According to DFT-r2SCAN, Na2Mg(SO4)2·4H2O (P21/c) has a nearest neighbours (H–O) of 0.98 Å, a nearest neighbours (S–O) of 1.47 Å, a nearest neighbours (Mg–O) of 2.06 Å and a nearest neighbours (Na–O) of 2.36 Å. According to DFT-HSE06, interstitial Sc in Sc6WO12 (R-3) (remark: further charges may be stable) has a transition level above valence band (+3/+2) of 3.60 eV, a transition level below conduction band (+3/+2) of 1.06 eV, a transition level above valence band (+2/+1) of 3.88 eV and a transition level below conduction band (+2/+1) of 0.78 eV. According to DFT-r2SCAN, Hf2ZrGa2 (P4/mbm) has a resistivity times mean free path along worst axis of 28.7 ×10⁻¹⁶ Ω m². At the r²SCAN+U level, BiMnO3 (Cc) shows a site moments (Mn) of 3.47 μB. Measurements on BiMnO3 (monoclinic perovskite, C2) find an ordered moment of 3.2 μB (for Mn, 20 K, neutron powder diffraction). According to DFT-HSE06, Ag1 Bi1 Cu1 O4 (Imma, no. 74) has a sizes of the largest moments within atomic spheres (Cu) of 0.73 μB and a sizes of the largest moments within atomic spheres (O) of 0.14 μB. At the DFT-r2SCAN level, Al3 Mn2 (111) (P4132, no. 213) (outermost layer 3 Al, subsurface 3 Mn) shows a work function of 4.14 eV. At the MACE-MPA-0 (machine-learned potential) level, Ge1 Hf1 Si2 W2 (Amm2, no. 38) shows a formation energy of 0.00 eV per atom. At the r²SCAN+rVV10 level, MnH3C7O3 (P-1, no. 2) shows an electron mass (at 24° from [1−11]) of 6.2 m_e and an electron mass (at 6° from [11−1]) of 15 m_e. At the DFT-r2SCAN level, Mo1 V3 W1 (Cmcm, no. 63) shows a formation energy of -0.09 eV per atom. According to PET-OMAD-S (machine-learned potential), Al1 As5 Ga2 In2 (I-4m2, no. 119) has a formation energy of -0.28 eV per atom. According to DFT-r2SCAN, Ba1 Cu3 P3 (Pm-3n, no. 223) has a states at the Fermi level of 0.45 per eV per atom. According to r²SCAN+rVV10, Ca2InBr5 (Cmcm) has an energy above hull of 31 meV/atom, a cohesive energy of 3.69 eV/atom and a density of 3.75 g/cm³. According to DFT-HSE06, WCu2Ni (P4/mmm) has a lowest optical phonon at the zone centre (negative if imaginary) of 73.77 cm⁻¹. At the DFT-r2SCAN level, CaSc2O4 (Pnma) (at 5 GPa) shows a volume of 11.5 Å³ per atom. Experiment gives CaSc2O4 (Pnma) at ambient pressure a volume of 12.20 Å³/atom (diffraction). According to DFT-r2SCAN, In3 Rh4 Sn1 (I4/mmm, no. 139) has a formation energy of -0.48 eV per atom. At the MS-B86bl level, Cr2 Pd1 Se6 (P-31m, no. 162) (at 2 GPa) shows a volume of 20.4 Å³ per atom. At the DFT-r2SCAN level, Ba1 F7 Na1 Zr1 (Pnma, no. 62) shows an electron density of states mass of 15 m_e, an effective density of conduction states at 300 K of 1.5e+21 per cm³, a distance to the next conduction band of 0.00 eV, a hole mass of 20 m_e, a hole density of states mass of 17 m_e and an effective density of valence states at 300 K of 1.8e+21 per cm³. According to DFT-r2SCAN, Au3 Ca6 Ge5 (Cm, no. 8) has an elastic constant (C46) of 2.1 GPa. According to r²SCAN+rVV10, F-43m ScPtSb(100) on Pm-3m BaZrO3(100) has a work of separation of 1.10 J/m², a shortest distance across of 2.14 Å and an interface dipole of 1.87 eV. According to DFT-r2SCAN, Ba2In3Ga5 (P-4m2) has a plasma frequency of 4.13 eV, a rms Fermi velocity of 7.37 ×10⁵ m/s, a resistivity times mean free path of 23.3 ×10⁻¹⁶ Ω m², a lowest plasma frequency of 2.60 eV, a highest plasma frequency of 4.72 eV and a resistivity times mean free path along best axis of 18.4 ×10⁻¹⁶ Ω m². At the r²SCAN with HSE06 band edges level, a H interstitial in Ag3 La1 P2 S8 (C2/c, no. 15) shows a zero phonon line (electron capture at charge 0) of 1.60 eV, a relaxation energy (electron capture at charge 0) of 1.28 eV, a mean phonon energy (electron capture at charge 0) of 19 meV, a lower bound on the Huang Rhys factor (electron capture at charge 0) of 68.3 and a classical barrier to nonradiative capture (electron capture at charge 0) of 0.02 eV. According to PET-OMAD-S (machine-learned potential), ordered PbS0.5Te0.5 (R3m, no. 160) (R3m order with 38% unlike pairs) has a formation energy of -0.44 eV per atom. According to DFT-r2SCAN, Ga1 Mg2 (Cmcm, no. 63) has a reflectance (450 nm) of 84 %, a reflectance (550 nm) of 83 %, a reflectance (633 nm) of 82 % and a reflectance (650 nm) of 81 %. According to r²SCAN+SOC, Cd1 Na1 S2 Tl1 (C2/m, no. 12) has a formation energy of -0.81 eV per atom. According to DFT-r2SCAN, Ba1 Ca1 Si1 (Pnma, no. 62) (at 600 K) has a frequency below which heat is carried in 100 nm grains (50%) of 39 cm-1 and a frequency below which heat is carried in 100 nm grains (90%) of 155 cm-1. According to DFT-r2SCAN, SrP (P-62m) has a refractive indices for light polarised (across c) of 2.410 and a refractive indices for light polarised (along c) of 2.896. According to r²SCAN shifted to the HSE06 gap, Cs3 H9 Rh2 (P63/mmc, no. 194) has an onset of direct absorption at 1 per μm of 3.69 eV, a calculated onset above band gap of 0.08 eV, a direct absorption at 589 nm of 0.00 per μm and an efficiency of an ideal solar cell 0.5 μm thick by direct absorption of 0.6 %. According to PET-OMat-S (machine-learned potential), ε-TiO (+4.5% biaxial strain in the (0001) plane) has a lowest optical phonon at the zone centre (negative if imaginary) of 213.7 cm⁻¹. According to DFT-r2SCAN, Gd1 Mo1 N3 (C2/c, no. 15) (at 300 K) has a lattice thermal conductivity of 4.8 W/(m K), an isotopically pure lattice thermal conductivity of 4.9 W/(m K), a lattice thermal conductivity in 100 nm grains of 3.3 W/(m K), a lattice thermal diffusivity of 2.3 mm²/s, an isochoric heat capacity of 2.06 MJ/(m³ K) and a heat capacity weighted anharmonic linewidth percent of frequency of 2.0. At the DFT-HSE06 level, Cs3 Tb2 Te6 Y1 (C2/m, no. 12) (remark: 4f levels left out) shows a calculated least direct gap of 2.54 eV, a calculated band gap with spin-orbit coupling of 1.60 eV and a calculated least direct gap with spin-orbit coupling of 2.41 eV. At the DFT-r2SCAN level, Hg1 Pd6 V1 (P4/mmm, no. 123) shows a resistivity times mean free path along worst axis of 25.1 ×10⁻¹⁶ Ω m². At the DFT-PBEsol level, Ga2 Ir1 O6 (Pnnm, no. 58) (-1% uniaxial strain along [100]) shows a volume of 10.7 Å³ per atom.